{"formula": "RuTlOCl4", "case": "Te atom occupying a Cl lattice site (Te_Cl) in a sheet, 1 in 16", "xc": "PBEsol", "ΔE_sub [eV]": 1.23}
{"formula": "C3IN", "sg": "P21/m", "case": "on the lattice of C3BrN", "xc": "PBEsol+D3(BJ)", "remark": "doubtful: it relaxed to a cell whose proportions differ from the given one's by over 8%", "softest optical mode frequency at q = 0 (negative if unstable) [cm^-1]": 51.66}
{"formula": "Ca2Sb", "sg": "I4/mmm", "case": "121Sb Mössbauer spectrum", "xc": "r2SCAN+rVV10", "δ(Sb) relative to InSb [mm/s]": 1.63, "eQV_zz(Sb) [mm/s]": 1.55, "Sb-site Vzz [×10²¹ V/m²]": -3.53, "asymmetry parameter of the electric field gradient at Sb": 0.00}
{"formula": "Sb(0001) on RuB2(110) (ruthenium diboride structure)", "xc": "r2SCAN+rVV10", "work of interfacial separation per unit area [J/m²]": 1.22, "Wad (capped at 2γ_metal) [J/m²]": 0.60, "Young contact angle θY [degrees]": 0, "metal–substrate distance [Å]": 2.12}
{"formula": "zirconium diselenide", "sg": "R-3m", "case": "two-dimensional structure, 3 layers", "xc": "rVV10", "cleavage energy [J/m²]": 0.37}
{"formula": "Heusler Ru2TaGa", "sg": "Fm-3m", "xc": "r2SCAN", "density of states at the Fermi energy including spin-orbit interaction [per eV per atom]": 0.017}
{"formula": "NiIrCuSn", "sg": "F-43m", "xc": "r2SCAN", "optical absorption per unit volume of a small spherical particle in water between 400 and 700 nm [μm²/μm³]": 21, "optical absorption per unit volume of a small spherical particle in water between 700 and 1350 nm [μm²/μm³]": 6.7}
{"formula": "Cu2BeSnTe4", "sg": "I-4", "case": "at 600 K", "xc": "r2SCAN+rVV10", "third- to second-order force ratio F3/F2 in percent at classical thermal displacements": 29, "percentage contribution of four-phonon processes to the scattering of heat-carrying phonons": 24, "wave-like tunneling share of κL in percent": 2}
{"formula": "La2ScPt4Ga3", "sg": "P-4m2", "xc": "r2SCAN", "imaginary part of the interband dielectric function at 0.5 eV": 82, "imaginary part of the interband dielectric function at 0.75 eV": 50, "imaginary part of the interband dielectric function at 1 eV": 35, "imaginary part of the interband dielectric function at 1.25 eV": 27, "imaginary part of the interband dielectric function at 1.5 eV": 18, "imaginary part of the interband dielectric function at 2 eV": 13}
{"formula": "geikielite (magnesium titanate)", "xc": "Meep, on r2SCAN with the gap of HSE06", "efficiency η of a metalens zone (λ = 633 nm) [%]": 30.6}
{"formula": "MnAu6Sn", "sg": "C2/m", "xc": "r2SCAN", "mean atoms-in-molecules (AIM) basin volume for Mn [Å³]": 11.3, "mean atoms-in-molecules (AIM) basin volume for Au [Å³]": 19.2, "mean atoms-in-molecules (AIM) basin volume for Sn [Å³]": 17.1}
{"formula": "CsZnBiBr6", "sg": "P312", "case": "on the lattice of CsCdBiBr6", "xc": "PBEsol", "softest optical mode frequency at q = 0 (negative if unstable) [cm^-1]": 25.79, "relative permittivity εr (electronic contribution, averaged over directions)": 3.523, "zero-frequency electronic refractive index (directional average)": 1.877, "birefringence (ne − no)": -0.277}
{"formula": "BaCaSn3", "sg": "Cmce", "xc": "r2SCAN", "ħω_p [eV]": 0.54, "Fermi-surface rms average of vF [×10⁵ m/s]": 1.92, "bulk resistivity × electron mean free path [×10⁻¹⁶ Ω m²]": 360, "lowest plasma frequency ωp [eV]": 0.34, "maximum plasma frequency [eV]": 0.71, "resistivity × MFP along the best axis [×10⁻¹⁶ Ω m²]": 223}
{"formula": "Ag5Zn2Sn", "sg": "Immm", "xc": "r2SCAN", "real relative permittivity (n² − k²) at 633 nm": -23, "imaginary relative permittivity (2nk) at 633 nm": 17}
{"formula": "SrCaLaSbO6", "sg": "Pc", "case": "CB electrons", "xc": "r2SCAN+SOC", "Seebeck coefficient (1e+18 cm⁻³ doping, 300 K) [μV K⁻¹]": -435, "Seebeck coefficient (1e+19 cm⁻³ doping, 300 K) [μV K⁻¹]": -242, "Seebeck coefficient (1e+20 cm⁻³ doping, 300 K) [μV K⁻¹]": -86, "Seebeck coefficient (1e+21 cm⁻³ doping, 300 K) [μV K⁻¹]": -35}
{"formula": "yttrium niobate", "sg": "I41/amd", "observed": "YNbO4 (C2/c): band gap = 4.4 eV (transmittance)", "xc": "PBEsol", "theoretical Eg^dir [eV]": 4.090}